Computed values

As measured, Ta2C (P-3m1) at ambient pressure has a volume of 13.77 Å³/atom (293 K, diffraction). At the DFT-PBE level, alpha-Ta2C (P-3m1) (at 6 GPa) shows an atomic volume of 13.6 Å^3/atom.